{"compound": "La2Ni4In5", "space_group": "Fmmm", "method": "r2SCAN", "real part of the relative permittivity at 633 nm": -1.9, "imaginary relative permittivity (2nk) at 633 nm": 15}
{"compound": "hexagonal niobium diboride", "measured": "resistivity 32 μΩ cm (300 K), resistivity 12 μΩ cm (295 K, handbook value)", "method": "r2SCAN", "ρ (I ∥ a) at 300 K [uOhm cm]": 10, "resistivity parallel to c at 300 K [uOhm cm]": 9.9}